Computed values

## In2Ga2PNAs2 [Pm]
PET-OMat-S (machine-learned potential) results
highest phonon frequency at q = 0 for the cell used in the calculation: 495.2 cm^-1
mixing energy relative to InGaNAs and InGaPAs in the Pmn21 structure: 23.39 meV/atom

## Sr2Pt4Ge3Sb [P-4m2]
r2SCAN results
density of states at the Fermi energy including spin-orbit interaction: 0.45 per eV per atom

## RhSn4 [P3121], at 1.5 GPa
r2SCAN results
volume change: -1.768 %

## SrCuSbOSe2 [P21/m], H_i, at the defect's most favorable μ limit
r2SCAN with HSE06 band edges results
remark: further charges may be stable
E_form (EF at midgap): 1.49 eV

## ilmenite-type ZnSiO3 [R-3], +2.4% uniaxial strain along [0001]
rigid-ion Morse (force field) results
atomic volume: 9.2 Å3/atom
measured: unstrained ZnSiO3 (C2/c): volume = 11.05 Å³/atom (diffraction)

## amorphous Hf63Si20La17 oxide
r2SCAN with HSE06's shift results
remark: a learned potential made the glass
computed optical band gap Eg from the Tauc plot: 5.734 eV
index of refraction (n) for 633 nm light: 1.981

## In2GaF5 (indium gallium fluoride) [C2/c], V_F, site (0.06, 0.31, 0.16), multiplicity 8, Wyckoff letter f
r2SCAN+rVV10 with HSE06 band edges results
E_ZPL (hole capture, initial charge -1): 1.58 eV
Franck–Condon shift for hole capture at charge -1: 1.12 eV
mean phonon energy ħω for hole capture at q = -1: 27 meV
HR factor S, lower limit (h⁺ capture, charge state -1): 40.8
classical energy barrier for hole capture by multiphonon emission at charge -1: 0.05 eV

## BaGa [R-3m]
r2SCAN+rVV10 results
bare intraband plasma frequency ħω_p: 1.66 eV
minimum unscreened plasma energy over polarizations: 1.50 eV
first (lowest) plasmon energy: 9.29 eV
LSPR quality factor −ε′/ε″ (λ = 633 nm): 0.06
solar absorptance at zero transmittance: 53 %
luminous transmittance of a 10 nm thick film: 38 %